According to DFT-r2SCAN, AcBi2O4Cl (P4/mmm) has an E_f of -2.14 eV per atom.
At the DFT-r2SCAN level, GaCu2 (I4/mmm) shows an E_f of -0.07 eV per atom.
At the SCAN level, Sc4AlN5 (C2/m) (remark: doubtful: it includes the strain energy of another functional's geometry) shows an E_f of -2.01 eV per atom.
At the optB88-vdW level, MoSiC2 (R3m) (remark: doubtful: it includes the strain energy of another functional's geometry) shows an E_f of 0.22 eV per atom.
At the DFT-r2SCAN level, Zr3O (P6322, no. 182) shows an E_f of -1.51 eV per atom.
At the DFT-r2SCAN level, IrCuAl2 (P4/mmm) shows an E_f of -0.64 eV per atom.
At the DFT-r2SCAN level, AuRh(CN)2 (Cmmm) shows an E_f of 0.53 eV per atom.
At the r2SCAN+rVV10 level, LuCI (C2/m, no. 12) shows an E_f of -0.97 eV per atom.
At the DFT-r2SCAN level, Cs2RhH5 (Cmcm, no. 63) shows an E_f of -0.25 eV per atom.
According to DFT-r2SCAN, ThMnGa3 (P42/mmc, no. 131) has an E_f of -0.50 eV per atom.
According to r2SCAN+D4, LaBiS2I2 (Pmm2) has an E_f of -1.30 eV per atom.
At the r2SCAN+rVV10 level, RbAuBr3 (C2/m) (no spin) shows an E_f of -0.96 eV per atom.
According to DFT-r2SCAN, Pt4SiH2 (I4/mmm, no. 139) has an E_f of -0.32 eV per atom.
At the DFT-PBEsol level, Mg2SbI (I-42d, no. 122) shows an E_f of -0.48 eV per atom.
Experiment gives YF3 (Pnma) a formation enthalpy of -1718 kJ/mol (at 298 K). At the DFT-r2SCAN level, beta-YF3 shows an E_f of -4.49 eV per atom.
At the DFT-r2SCAN level, LiMgNbRu (F-43m) shows an E_f of -0.02 eV per atom.
According to r2SCAN+rVV10, Sr2ThSn2As4 (P-3m1, no. 164) has an E_f of -1.08 eV per atom.
At the DFT-PBE level, LuSF (Pnma, no. 62) shows an E_f of -2.91 eV per atom.
According to DFT-r2SCAN, Cu2MgSiS4 (I-4, no. 82) has an E_f of -0.84 eV per atom.
According to DFT-r2SCAN, Ti2MoB2 (Cmmm) has an E_f of -0.68 eV per atom.
According to r2SCAN+U, LiCa4MnOs2O12 (P21/c, no. 14) has an E_f of -2.36 eV per atom.
At the r2SCAN+U level, TlCoF6 (Fm-3m, no. 225) shows an E_f of -2.02 eV per atom.
At the r2SCAN+rVV10 level, Cs2At5Cl (P21/m, no. 11) shows an E_f of -0.99 eV per atom.
According to DFT-r2SCAN, ordered Zr0.75Ti0.25O2 (I-42m, no. 121) has an E_f of -3.62 eV per atom.